formula, symmetry, system, method, result, measured
MnCo2Ge, #225, -1.5% biaxial strain parallel to (001), HSE06, average DOS within approximately ±0.2 eV of the Fermi level 0.390 states/eV per atom; degree of spin polarisation around EF -13.83 %; max. atomic spin moment ms 3.602 Bohr magnetons; energy relative to the unstrained structure 4.474 meV/atom; average in-plane stress (tensile positive) -4.266 GPa, "unstrained MnCo2Ge (Fm-3m): ordered moment = 3.25 μB (for Mn, XMCD)"
Re3Ir, Pm-3m, -2% biaxial strain in the (001) plane, SCAN, average DOS within approximately ±0.2 eV of the Fermi level 0.635 states/eV per atom; average Fermi velocity 6.286 10⁵ m/s; energy relative to the unstrained structure 23.50 meV/atom; average in-plane stress (tensile positive) -13.93 GPa, -
NbWGe2Si2, #12, -, GGA-PBEsol, average DOS within approximately ±0.2 eV of the Fermi level 0.260 states/eV per atom, -
CaFe2SiP, #107, -, LDA, average DOS within approximately ±0.2 eV of the Fermi level 0.776 states/eV per atom, -
Ti4N3, I4/mmm, "(100) surface, 8.4 Å film", r²SCAN, average DOS within approximately ±0.2 eV of the Fermi level 0.612 states/eV per atom, -
ordered Ba0.5Sr0.5Mg2, #216, -, MS0, average DOS within approximately ±0.2 eV of the Fermi level 0.859 states/eV per atom, -
MgAg3ZnGa, #11, "(001) facet, t_film = 8.9 Å", HISS, average DOS within approximately ±0.2 eV of the Fermi level 0.223 states/eV per atom, -
Bi3Se4, #166, -, r2SCAN+D3(BJ), average DOS within approximately ±0.2 eV of the Fermi level 0.382 states/eV per atom, -
Ba2PtCu, #38, -, HSE06, average DOS within approximately ±0.2 eV of the Fermi level 0.526 states/eV per atom; average Fermi velocity 4.703 10⁵ m/s; VRH shear modulus G 14.05 GPa; Young's modulus (Voigt–Reuss–Hill average) 35.47 GPa; relative total energy (R3m phase taken as zero) 37.46 meV/atom; Voigt-Reuss-Hill Poisson ratio ν_VRH 0.262, -
VAl2F4, I4/mmm, on the lattice of VTl2F4, GGA-PBEsol, average DOS within approximately ±0.2 eV of the Fermi level 0.599 states/eV per atom; degree of spin polarisation around EF 75.73 %; max. atomic spin moment ms 1.716 Bohr magnetons, -
Fe3PtNi2, #156, -, LAK, average DOS within approximately ±0.2 eV of the Fermi level 0.838 states/eV per atom; degree of spin polarisation around EF -68.17 %; max. atomic spin moment ms 3.090 Bohr magnetons, -
VCr5, #65, -, r²SCAN, average DOS within approximately ±0.2 eV of the Fermi level 0.534 states/eV per atom, -
1T-NbSe2, #164, uniaxially strained by -0.75% along [1-100], GFN1-xTB (tight binding), average DOS within approximately ±0.2 eV of the Fermi level 1.206 states/eV per atom; average Fermi velocity 2.072 10⁵ m/s, -
Nb3Ru2Mo3, Immm, -, GGA-PBEsol, average DOS within approximately ±0.2 eV of the Fermi level 1.004 states/eV per atom; VRH shear modulus G 67.03 GPa; Young's modulus (Voigt–Reuss–Hill average) 184.4 GPa; Voigt-Reuss-Hill Poisson ratio ν_VRH 0.376; longitudinal wave velocity of the polycrystalline aggregate 5.749 km s⁻¹; polycrystalline shear wave velocity 2.564 km s⁻¹, -
TiRu2Ni3Al4, #99, -, LDA, average DOS within approximately ±0.2 eV of the Fermi level 0.481 states/eV per atom, -
Hf2IrSi2, #71, "(100) facet, t_film = 5.6 Å", HSE06, average DOS within approximately ±0.2 eV of the Fermi level 0.449 states/eV per atom, -